First-principles data

DFT (LDA) run on D019 yttrium trialuminide [P63/mmc] finished: ΔH_f = -0.47 eV/atom; vs lab value: formation enthalpy = -185.6 kJ/mol (Calvet calorimetry)